{"formula": "Bi2MnTiO6", "sg": "Pm", "xc": "r²SCAN+U", "V/N [Å³ per atom]": 14.5}
{"formula": "BaPt3", "sg": "R-3m", "case": "-3% uniaxial strain parallel to [11-20]", "xc": "BEEF-vdW", "V/N [Å³ per atom]": 24.9}
{"formula": "Y15CrAu16", "sg": "Fm-3m", "xc": "DFT-PBEsol", "V/N [Å³ per atom]": 22.0}
{"formula": "ScCu5Ga2", "sg": "P4/mmm", "xc": "DFT-r2SCAN", "V/N [Å³ per atom]": 13.4}
{"formula": "KSmSe2", "sg": "R-3m", "xc": "MACE-MPA-0 (machine-learned potential)", "V/N [Å³ per atom]": 31.1}
{"formula": "Cd3ZnS2Te2", "sg": "Pmm2", "xc": "Stillinger-Weber (force field)", "V/N [Å³ per atom]": 27.7}
{"formula": "BaAlBr6", "sg": "Fm-3m", "xc": "MACE-MPA-0 (machine-learned potential)", "V/N [Å³ per atom]": 47.7}
{"formula": "calcium yttrium aluminate (CaYAlO4)", "sg": "Cmcm", "xc": "DFT-r2SCAN", "V/N [Å³ per atom]": 11.2}
{"formula": "BaIn6Sn2", "sg": "P4/mmm", "xc": "PET-OMAD-S (machine-learned potential)", "remark": "doubtful: it relaxed to a cell whose proportions differ from the given one's by over 8%", "V/N [Å³ per atom]": 28.6}
{"formula": "RbLiCdO2", "sg": "C2/m", "case": "(001) biaxial strain, ε = +2%", "xc": "MACE-MPA-0 (machine-learned potential)", "V/N [Å³ per atom]": 17.6}
{"formula": "LiZnIn3Bi4", "sg": "R3m", "xc": "r²SCAN+rVV10", "V/N [Å³ per atom]": 32.4}
{"formula": "LiYRhBi", "sg": "F-43m", "xc": "DFT-PBEsol", "V/N [Å³ per atom]": 18.7}
{"formula": "KInSb", "sg": "C2/m", "xc": "r²SCAN+rVV10", "V/N [Å³ per atom]": 35.6}
{"formula": "YAlSi", "sg": "I41md", "xc": "DFT-r2SCAN", "V/N [Å³ per atom]": 20.3, "expt.": "YAlSi (Cmcm): volume 19.57 Å³/atom (diffraction)"}
{"formula": "Ta3Ti2W3", "sg": "Immm", "xc": "PET-MAD-S 1.6 (machine-learned potential)", "V/N [Å³ per atom]": 17.0}
{"formula": "Sn3Si", "sg": "P21/c", "xc": "DFT-r2SCAN", "V/N [Å³ per atom]": 31.6}
{"formula": "Sr2SI2", "sg": "P-3m1", "xc": "optB88-vdW", "V/N [Å³ per atom]": 37.4}
{"formula": "Zr2AlN", "sg": "Cmcm", "xc": "DFT-r2SCAN", "V/N [Å³ per atom]": 15.9}
{"formula": "K2PbSnSb2", "sg": "P3m1", "xc": "r²SCAN+rVV10", "V/N [Å³ per atom]": 32.6}
{"formula": "Cs2HI", "sg": "P4/mbm", "case": "(001) biaxial strain, ε = +0.5%", "xc": "MS2", "V/N [Å³ per atom]": 43.5}
{"formula": "Lu5BiSe4", "sg": "Immm", "xc": "DFT-r2SCAN", "V/N [Å³ per atom]": 23.6}
{"formula": "TiSeS4", "sg": "P2/m", "case": "-3.6% biaxial strain in the (100) plane", "xc": "r²SCAN+D3(BJ)", "V/N [Å³ per atom]": 19.2}
{"formula": "GdFeNi2", "sg": "P63/mmc", "xc": "DFT-r2SCAN", "V/N [Å³ per atom]": 15.0}
{"formula": "Nb3CrC3", "sg": "R3m", "case": "(0001) biaxial strain, ε = -0.75%", "xc": "DFT-r2SCAN", "V/N [Å³ per atom]": 11.4}